First-principles data

VSi2O6 (C2/c) / hybrid DFT (HSE06) / computed least direct gap: 3.01 eV / density: 3.31 g/cm³ / energy above competing phases: 71 meV/atom
strontium calcium chromium fluoride (SrCaCrF7) (Pnma, No. 62) / r2SCAN+U / bulk modulus: 69 GPa
bismuth manganese vanadium oxide (BiMnVO5) (P-1, No. 2) / r2SCAN+U / nearest neighbours (V–O): 1.67 Å / nearest neighbours (Mn–O): 2.00 Å / nearest neighbours (Bi–O): 2.05 Å
intermetallic La2MgAg (P4/mmm, No. 123) / DFT (r2SCAN) / plasma frequency: 3.56 eV / rms Fermi velocity: 4.24 ×10⁵ m/s / resistivity times mean free path: 19.8 ×10⁻¹⁶ Ω m² / lowest plasma frequency: 3.53 eV / highest plasma frequency: 3.62 eV / resistivity times mean free path along best axis: 18.4 ×10⁻¹⁶ Ω m²
BCW3 (Cmcm, No. 63) / DFT (r2SCAN) / absorption of a small sphere in water (400 to 700 nm): 13 μm²/μm³ / absorption of a small sphere in water (700 to 1350 nm): 3.5 μm²/μm³
Zn2GaO2N (Cmc21), Tm on Zn's site, in equilibrium with the phases into which the crystal would decompose / r2SCAN with HSE06 band edges (remark: further charges may be stable) / formation energy with Fermi level at valence band top (charge +1): -0.70 eV / formation energy with Fermi level at valence band top (charge 0): 1.91 eV
intermetallic Sc5Co4Rh (P4/mmm, No. 123) / DFT (r2SCAN) / computed band gap: 0.0 eV
1L-SnS2/1L-GaS / r2SCAN+rVV10 with HSE06 band edges / electron barrier from the lower sheet into the upper: -1.41 eV
niobium rhenium sulfide (Nb3ReS8) (R3m, No. 160) / HSE06+D3(BJ) / computed band gap: 0.5 eV
Ba2Sc7Hf2In3C3O2 (P4mm), (001) surface / DFT (r2SCAN) / surface energy: 0.2 J/m²
ordered V3Sn0.75Ge0.25 (Pmmm, No. 47) / DFT (r2SCAN) / mean Bader charge (V): 0.42 e / mean Bader charge (Sn): -1.25 e / mean Bader charge (Ge): -1.32 e
lanthanum gallium silicide (La4GaSi3) (Pmm2, No. 25) / DFT (r2SCAN) / field gradient Vzz (Ga): 3.97 ×10²¹ V/m² / field gradient's asymmetry (Ga): 0.93 / quadrupole coupling size (Ga): 16.4 MHz / highest NQR line (Ga): 9.33 MHz
VOF3 (P41) / DFT (r2SCAN) / quadrupole coupling size (O): 1.38 MHz / highest NQR line (O): 0.374 MHz
CaMg2N2 (calcium magnesium nitride) (P-3m1, No. 164) / evGW0 from r2SCAN / least direct gap by evGW0: 3.97 eV [experimental value: band gap = 3.25 eV (powder, optical reflectance)]
intermetallic VCrNi6 (Amm2, No. 38) / DFT (r2SCAN) / magnetisation: 0.64 T / spin polarisation at Fermi level: -17 %
strontium vanadium oxide (SrV4O10) (Cm, No. 8) / r2SCAN+U and HSE06 / largest longitudinal e: 1.98 C/m² / largest longitudinal d: 16.5 pC/N / largest shear d: 22.6 pC/N / size of hydrostatic d: 4.4 pC/N / largest longitudinal g: 48.3 mV m/N / largest thickness coupling k2: 6.6 %